[PBEsol] Na (sodium) (Im-3m): density of states within about 0.2 eV of the Fermi level = 0.466 states/eV per atom, mean Fermi velocity = 10.47 10⁵ m/s, shear modulus (Hill average) = 2.83 GPa, Young's modulus (Hill average) = 7.58 GPa, elastic constant C11 = 8.87 GPa, elastic constant C12 = 7.42 GPa [experiment: shear modulus 2.53 GPa, Young's modulus 6.8 GPa (bcc, 298 K), C11 7 GPa (bcc, single crystal, 298 K), C12 6.3 GPa (single crystal, 298 K)]
[r²SCAN] CsCrO3Cl (cesium chlorochromate) (Pnma): net magnetic moment = 0.00 μB per atom
[r²SCAN] Hf2Nb2C3 (P4/mmm): net magnetic moment = 0.00 μB per atom
[r²SCAN] La1 Pt1 Sb1 (P63/mmc): volume = 25.5 Å³ per atom
[HSE06] Ga1 Na1 S2 (I-42d): calculated band gap = 3.80 eV
[spin-polarised G0W0@r2SCAN] Cr1 Mn2 O6 Sb1 (R3), start: r²SCAN: margin from the conduction edge up to the lowest empty d level by G0W0 from r2SCAN = 1.21 eV
[r²SCAN] Ca2 O4 Ti1 (Pmc21): net magnetic moment = 0.00 μB per atom
[PBEsol] fluorite-type titanium hydride, [111] axis strained uniaxially by -2.4%: calculated band gap = 0.00 eV [experiment: unstrained TiH2 (Fm-3m): band gap 0 eV (metallic, no gap)]
[PBE+D4] tetragonal silver iodide, 2D slab, 2-layer stack: cleavage energy = 0.32 J/m²
[PBEsol] antifluorite lithium selenide, [001] axis strained uniaxially by -0.8%: bulk modulus = 36 GPa
[PET-OMAD-S (machine-learned potential)] B1 In1 P2 (P3m1) (remark: without LO-TO splitting): highest zone-center phonon frequency = 692 cm⁻¹
[HSE06] Cs2NaBF6 (Fm-3m): calculated band gap = 8.32 eV
[PBEsol] HfZrCSi (P4/mmm): elastic constant C13 = 59.18 GPa, elastic constant C33 = 356.6 GPa, elastic constant C44 = 65.96 GPa, Poisson's ratio (Hill average) = 0.254, longitudinal speed of sound in a polycrystal = 5.910 km/s, transverse speed of sound in a polycrystal = 3.393 km/s
[SevenNet-0 (machine-learned potential)] Ni1 Pt1 Si2 (Pmc21), (010) face, 11.7 Å thick film: surface energy = 1.61 J/m²
[r²SCAN] Fe1 La1 N2 (I-42d): calculated least direct gap = 0.97 eV
[MACE-MPA-0 (machine-learned potential)] Co6 Nb1 W1 (P-6m2) (remark: without LO-TO splitting): highest zone-center phonon frequency = 265 cm⁻¹
[r²SCAN] Na2CaSiO4 (sodium calcium orthosilicate) (P21/m): net magnetic moment = 0.00 μB per atom
[r²SCAN] B2 Eu1 H2 O3 (P21): formation energy = -1.94 eV per atom
[PBE] B1 C3 Ce1 (Amm2): density = 5.82 g/cm³, energy above competing phases = 71 meV/atom, cohesive energy = 7.05 eV/atom, states at Fermi level = 0.85 per eV per atom
[diffusion Monte Carlo on cohesion (with LDA's fixed nodes)] As2 Ca1 O6 (P-31m): cohesive energy by diffusion Monte Carlo = 4.74 eV per atom
[r²SCAN] Br1 Ca4 I1 N2 (R-3m): net magnetic moment = 0.00 μB per atom
[PBEsol] Bi1 Ni2 Te1 (P-6m2): ratio of the highest to the lowest resistivity by direction = 1.36, phonon-limited resistivity at 300 K along the best direction = 15.57 μΩ cm, resistivity at 300 K of a square wire 8 nm wide = 27.0 μΩ cm
[r²SCAN] thortveitite-type scandium pyrogermanate: formation energy = -2.76 eV per atom
[PBE] YbCuGeH (P4/nmm): formation energy = -0.47 eV per atom
[r2SCAN+rVV10] Cl1 I2 Nb1 (C2/m): formation energy = -0.92 eV per atom
[r²SCAN] Cu2 P2 Zr1 (P-3m1): net magnetic moment = 0.00 μB per atom
[PBEsol] Na1 S2 Sc1 (R-3m): elastic constant C44 = 32.14 GPa, highest zone-centre vibration of the computed cell = 340.2 cm⁻¹, Poisson's ratio (Hill average) = 0.232, longitudinal speed of sound in a polycrystal = 6.130 km/s, transverse speed of sound in a polycrystal = 3.620 km/s, elastic Debye temperature = 442.4 K
[r2SCAN+rVV10] Ca1 Ga1 Si1 (P-6m2): volume = 21.2 Å³ per atom
[PBEsol] fluorite cadmium fluoride (Fm-3m), lattice fixed to that of CaF2: mean distance to the nearest neighbour = 2.349 Å, mean distance from the Cd site to its 8 nearest neighbours = 2.349 Å
[r²SCAN] Ge1 Li1 Zn1 (P-6m2): shear modulus = 38.7 GPa, Young's modulus = 95 GPa
[r²SCAN] Au1 Bi1 Rb2 (Cmcm), temperature: 600, doping: 19: conductivity mass with 10¹⁹ electrons per cm³ at 600 K = 0.39 mₑ, complexity factor with 10¹⁹ electrons per cm³ at 600 K = 1.7, peak power factor with electrons at 600 K for 10 fs along the best axis = 69.0 μW/(cm K²), conductivity mass with 10¹⁹ holes per cm³ at 600 K = 2.52 mₑ, complexity factor with 10¹⁹ holes per cm³ at 600 K = 1.5, peak power factor with holes at 600 K for 10 fs along the best axis = 52.2 μW/(cm K²)
[r2SCAN+rVV10 with independent particles and HSE06's gap, where absorption reaches 1 per μm] Cl1 F2 Si1 (P21/c) (remark: by direct transitions alone, 0.02 eV above the indirect gap): photon energy at which absorption reaches 1 per μm = 2.92 eV